Computed values

CuAu-I ordered InGaAs2 / r²SCAN / Frohlich binding (hole) 4 meV / Frohlich binding (electron) 1 meV
B2 S6 Sr3 (space group C2/c, no. 15), missing sulfur atom, 8f (0.07, 0.2, 0.93) / DD-RSH-CAM / transition level above valence band (+2/+1) 2.24 eV / transition level below conduction band (+2/+1) 1.99 eV / transition level above valence band (+1/0) 2.56 eV / transition level below conduction band (+1/0) 1.66 eV / transition level above valence band (0/-1) 3.84 eV / transition level below conduction band (0/-1) 0.39 eV
LaScGe (space group I4/mmm) / r²SCAN / bulk modulus 65 GPa
B2 Fe1 Ni3 (space group Fmm2, no. 42) / r²SCAN / log moment slope with log volume 0.99 / hydrostatic bulk modulus 256 GPa
CsLi2UCl6 (space group C2/c) / r²SCAN+U / volume 32.0 Å³ per atom
Co1 Se2, (001) surface slab, thickness of about 10 Å, with substitution of the outermost Se by Te / DFT-LDA / work function 5.02 eV
stannite-type Cu2MgSnS4, nitrogen at the sulfur position, in the growth limit that most favours this defect / r²SCAN with HSE06 band edges / formation energy with Fermi level in mid gap 2.64 eV
O1 Sb2 Te2 (space group C2/m, no. 12), positive charge carriers (holes) / HSE06 + SOC / Seebeck coefficient at 300 K (doping 1e+18 per cm³) 554 μV/K / Seebeck coefficient at 300 K (doping 1e+19 per cm³) 366 μV/K / Seebeck coefficient at 300 K (doping 1e+20 per cm³) 189 μV/K / Seebeck coefficient at 300 K (doping 1e+21 per cm³) 41 μV/K
Be1 Cu2 S4 Si1 (space group I-42m, no. 121), at T = 600 K / r²SCAN / median free path (heat carriers) 51 nm / median speed (heat carriers) 3.2 km/s / median lifetime (heat carriers) 13 ps
tetragonal Ba2OTe(001) with a cubic TaN(100) overlayer / r²SCAN+rVV10 / shortest distance across 2.89 Å / interface dipole 0.858 eV
Ga1 O6 Pb1 Te1 (space group P-31c, no. 163) / r²SCAN / mean Bader basin volume (Pb) 17.8 Å³ / mean Bader basin volume (Ga) 7.0 Å³ / mean Bader basin volume (Te) 8.6 Å³ / mean Bader basin volume (O) 13.6 Å³
H-LaBO3 (space group P21/m) / r²SCAN / formation energy -3.33 eV per atom
Ag1 Ga1 Te4 Zn2 (space group I-42m, no. 121) / r²SCAN+rVV10 shifted to the HSE06 gap / calculated onset above band gap 0.06 eV / onset of direct absorption at 10 per μm 2.63 eV / direct absorption at 589 nm 3.7 per μm / efficiency of an ideal solar cell 0.5 μm thick by direct absorption 25.7 %
Al1 Cu1 Mg2 Se4 (space group I-42m, no. 121) / DFT-LDA / volume 22.9 Å³ per atom
Cl1 Cs1 H1 I1 (space group Pm, no. 6) / HSE / calculated band gap 4.98 eV
Ag2CdI4 (space group I-42m) / HSE / lowest optical phonon at the zone centre (negative if imaginary) 29.97 cm⁻¹
Cd1 Ge1 Hg1 Se4 (space group I-4, no. 82) / r²SCAN+rVV10 / mean Bader charge (Hg) 0.41 e / mean Bader charge (Cd) 0.77 e / mean Bader charge (Ge) 1.01 e / mean Bader charge (Se) -0.55 e
As1 Cs1 Mg1 (space group P4/nmm, no. 129) / r²SCAN+rVV10 / energy above hull 0.0 meV/atom / cohesive energy 2.74 eV/atom / density 4.25 g/cm³
Mg1 N1 Y3 (space group Pmmm, no. 47) / r²SCAN / mean Bader basin volume (Y) 22.0 Å³ / mean Bader basin volume (Mg) 36.3 Å³ / mean Bader basin volume (N) 16.3 Å³
Sc3IrGa3Si2 (space group P-62m), (10-11) surface, ending in half a plane of Ga over Sc / r²SCAN / mean surface energy 1.63 J/m² / mean tensile surface stress averaged over directions 0.9 N/m
Cl1 La2 Tc2 (space group P6_3/mmc, no. 194) / r²SCAN+rVV10 / states at the Fermi level 0.43 per eV per atom
Al1 O4 W1 (space group C2/m, no. 12) / r²SCAN+rVV10 / volume 9.8 Å³ per atom; vs experimental value: volume = 9.78 Å³/atom (diffraction)
Al1 Ba1 Cu2 Se4 (space group I222, no. 23) / r²SCAN+rVV10 / resistivity times mean free path along worst axis 57.4 ×10⁻¹⁶ Ω m²
Au1 Cu5 Pt2 (space group I4/mmm, no. 139) / r²SCAN / elastic constant (C11) 286 GPa / elastic constant (C12) 119 GPa / elastic constant (C13) 168 GPa / elastic constant (C33) 211 GPa / elastic constant (C44) 87.1 GPa / elastic constant (C66) 49.7 GPa